{"formula": "tetragonal LaFe₂Ge₂", "sg": "I4/mmm, No. 139", "case": "double counting: fixed, bands: pbesol, kelvin: 600", "xc": "PBEsol+DMFT at 600 K with a fixed double counting, paramagnetic", "paramagnet's gap by DMFT [eV]": 0.0, "mass enhancement by DMFT": 1.54, "electronic heat capacity coefficient γ by DMFT, per formula unit [mJ/(mol K²)]": 12.4, "paramagnet's largest lasting local moment along one axis by DMFT [μB]": 0.48, "largest instantaneous local moment along one axis by DMFT [μB]": 1.83, "experimental value": "LaFe2Ge2 (I4/mmm): band gap = 0 eV (a metal, no gap), Sommerfeld coefficient = 36 mJ/(mol K²) (from the heat capacity)"}
{"formula": "tetragonal NiRh₂Ga₃", "sg": "P4/mmm, No. 123", "xc": "r2SCAN", "energy above hull [meV/atom]": 31, "cohesive energy [eV/atom]": 4.60, "states at Fermi level [per eV per atom]": 0.46, "unenhanced Sommerfeld coefficient [mJ/(mol K²)]": 6.42, "density [g/cm³]": 10.07}
{"formula": "Ca3Al3NbSi2O14", "sg": "P321", "xc": "r2SCAN", "isochoric heat capacity (50 K) [J/(mol K)]": 51, "isochoric heat capacity (100 K) [J/(mol K)]": 152, "isochoric heat capacity (200 K) [J/(mol K)]": 301, "isochoric heat capacity (298 K) [J/(mol K)]": 393, "isochoric heat capacity (600 K) [J/(mol K)]": 511, "isochoric heat capacity (1000 K) [J/(mol K)]": 547}
{"formula": "cubic VMnCoSi", "sg": "F4̄3m, No. 216", "xc": "r2SCAN", "energy above hull [meV/atom]": 85, "cohesive energy [eV/atom]": 4.72, "states at Fermi level [per eV per atom]": 0.52, "unenhanced Sommerfeld coefficient [mJ/(mol K²)]": 4.88, "density [g/cm³]": 7.21}
{"formula": "Hf2RhGe2", "sg": "C2/m", "xc": "r2SCAN", "energy above hull [meV/atom]": 35, "cohesive energy [eV/atom]": 5.99, "states at Fermi level [per eV per atom]": 0.36, "unenhanced Sommerfeld coefficient [mJ/(mol K²)]": 4.20, "density [g/cm³]": 11.65, "formation energy with spin-orbit coupling [eV/atom]": -0.802}
{"formula": "cubic MgNbCoIr", "sg": "F4̄3m, No. 216", "xc": "r2SCAN", "energy above hull [meV/atom]": 0.0, "cohesive energy [eV/atom]": 5.39, "states at Fermi level [per eV per atom]": 0.41, "unenhanced Sommerfeld coefficient [mJ/(mol K²)]": 3.84, "density [g/cm³]": 10.29, "formation energy with spin-orbit coupling [eV/atom]": -0.386}
{"formula": "monoclinic Hf₂IrGa₃", "sg": "Cm, No. 8", "xc": "r2SCAN", "energy above hull [meV/atom]": 84, "cohesive energy [eV/atom]": 5.38, "states at Fermi level [per eV per atom]": 0.45, "unenhanced Sommerfeld coefficient [mJ/(mol K²)]": 6.42, "density [g/cm³]": 12.38, "formation energy with spin-orbit coupling [eV/atom]": -0.652}
{"formula": "monoclinic FeNi₅Pd₆", "sg": "P2/m, No. 10", "xc": "r2SCAN", "energy above hull [meV/atom]": 62, "cohesive energy [eV/atom]": 4.39, "states at Fermi level [per eV per atom]": 0.97, "unenhanced Sommerfeld coefficient [mJ/(mol K²)]": 27.4, "density [g/cm³]": 10.47}
{"formula": "A15 Nb3Al", "sg": "Pm-3n", "xc": "PBEsol+DMFT", "electronic heat capacity coefficient γ [mJ/(mol K²)]": 19.016, "experimental value": "Sommerfeld coefficient = 36 mJ/(mol K²) (A15)"}
{"formula": "hexagonal NiV₄S₈", "sg": "P6₃/mmc, No. 194", "xc": "r2SCAN", "energy above hull [meV/atom]": 39, "cohesive energy [eV/atom]": 4.63, "states at Fermi level [per eV per atom]": 0.12, "unenhanced Sommerfeld coefficient [mJ/(mol K²)]": 3.6, "density [g/cm³]": 4.07}
{"formula": "orthorhombic Y₂PtSe₅", "sg": "Pbam, No. 55", "xc": "r2SCAN+rVV10, harmonic", "ratio of the lowest phonon gap's upper edge to its lower (1 if there is no gap) by r2SCAN": 1, "zero-point energy by r2SCAN [meV per atom]": 26.8, "vibrational entropy at 298 K by r2SCAN [J/(mol K)]": 292.0}
{"formula": "cubic Mg₅Pt₁₀Si₁₆", "sg": "F4̄3m, No. 216", "xc": "r2SCAN", "vibrational entropy (50 K) [J/(mol K)]": 78, "vibrational entropy (100 K) [J/(mol K)]": 260, "vibrational entropy (200 K) [J/(mol K)]": 604, "vibrational entropy (298 K) [J/(mol K)]": 862, "vibrational entropy (600 K) [J/(mol K)]": 1367, "vibrational entropy (1000 K) [J/(mol K)]": 1755}
{"formula": "orthorhombic RhPd₃", "sg": "Pmmm, No. 47", "xc": "PBEsol+DMFT", "electronic heat capacity coefficient γ [mJ/(mol K²)]": 25.236}
{"formula": "orthorhombic germanium(II) telluride (GeTe)", "sg": "Pnma, No. 62", "xc": "r2SCAN+rVV10", "vibrational entropy (50 K) [J/(mol K)]": 17.0, "vibrational entropy (100 K) [J/(mol K)]": 39.6, "vibrational entropy (200 K) [J/(mol K)]": 69.8, "vibrational entropy (298 K) [J/(mol K)]": 89.0, "vibrational entropy (600 K) [J/(mol K)]": 123.2, "vibrational entropy (1000 K) [J/(mol K)]": 148.6, "experimental value": "GeTe (R3m): standard entropy = 89.956 J/(mol K) (298 K)"}
{"formula": "tetragonal Sc₃MgAg₂", "sg": "P4/mmm, No. 123", "xc": "r2SCAN", "energy above hull [meV/atom]": 10, "cohesive energy [eV/atom]": 3.44, "states at Fermi level [per eV per atom]": 0.80, "unenhanced Sommerfeld coefficient [mJ/(mol K²)]": 11.34, "density [g/cm³]": 4.92}
{"formula": "orthorhombic CaCo₂Ga₃", "sg": "Cmcm, No. 63", "xc": "r2SCAN", "energy above hull [meV/atom]": 25, "cohesive energy [eV/atom]": 3.68, "states at Fermi level [per eV per atom]": 0.52, "unenhanced Sommerfeld coefficient [mJ/(mol K²)]": 7.32, "density [g/cm³]": 6.20}
{"formula": "Bi13O20", "sg": "I23", "xc": "r2SCAN", "isochoric heat capacity (50 K) [J/(mol K)]": 234, "isochoric heat capacity (100 K) [J/(mol K)]": 412, "isochoric heat capacity (200 K) [J/(mol K)]": 614, "isochoric heat capacity (298 K) [J/(mol K)]": 706, "isochoric heat capacity (600 K) [J/(mol K)]": 789, "isochoric heat capacity (1000 K) [J/(mol K)]": 808}
{"formula": "triclinic K₂Pd(SO₄)₂", "sg": "P1̄, No. 2", "xc": "r2SCAN", "vibrational entropy (50 K) [J/(mol K)]": 36, "vibrational entropy (100 K) [J/(mol K)]": 99, "vibrational entropy (200 K) [J/(mol K)]": 203, "vibrational entropy (298 K) [J/(mol K)]": 283, "vibrational entropy (600 K) [J/(mol K)]": 462, "vibrational entropy (1000 K) [J/(mol K)]": 614}
{"formula": "orthorhombic MnFe(PO₄)₂", "sg": "Pmn2₁, No. 31", "xc": "r2SCAN+U", "vibrational entropy (50 K) [J/(mol K)]": 8, "vibrational entropy (100 K) [J/(mol K)]": 40, "vibrational entropy (200 K) [J/(mol K)]": 115, "vibrational entropy (298 K) [J/(mol K)]": 184, "vibrational entropy (600 K) [J/(mol K)]": 343, "vibrational entropy (1000 K) [J/(mol K)]": 482}
{"formula": "tetragonal Y₂RuPt₃Ge₄", "sg": "P4̄m2, No. 115", "xc": "r2SCAN", "energy above hull [meV/atom]": 0.0, "cohesive energy [eV/atom]": 5.62, "states at Fermi level [per eV per atom]": 0.34, "unenhanced Sommerfeld coefficient [mJ/(mol K²)]": 8.0, "density [g/cm³]": 10.59, "formation energy with spin-orbit coupling [eV/atom]": -0.901}
{"formula": "monoclinic AgCu₂PdF₈", "sg": "C2/m, No. 12", "xc": "r2SCAN", "energy above hull [meV/atom]": 40, "cohesive energy [eV/atom]": 3.41, "states at Fermi level [per eV per atom]": 0.27, "unenhanced Sommerfeld coefficient [mJ/(mol K²)]": 7.7, "density [g/cm³]": 5.32}
{"formula": "orthorhombic TiMoSi", "sg": "Pnma, No. 62", "xc": "PBEsol+DMFT", "electronic heat capacity coefficient γ [mJ/(mol K²)]": 4.587}
{"formula": "trigonal Li₂BaTe₂", "sg": "P3̄m1, No. 164", "xc": "a learned potential, harmonic, at constant volume, without any electrons' part, on a structure that the potential relaxed and DFT didn't", "harmonic heat capacity at 298 K by a learned potential [J/(mol K)]": 117.0}
{"formula": "monoclinic PaTcO₅", "sg": "C2/c, No. 15", "xc": "r2SCAN", "energy above hull [meV/atom]": 46, "cohesive energy [eV/atom]": 6.49, "states at Fermi level [per eV per atom]": 0.29, "unenhanced Sommerfeld coefficient [mJ/(mol K²)]": 4.83, "density [g/cm³]": 7.10, "formation energy with spin-orbit coupling [eV/atom]": -2.670}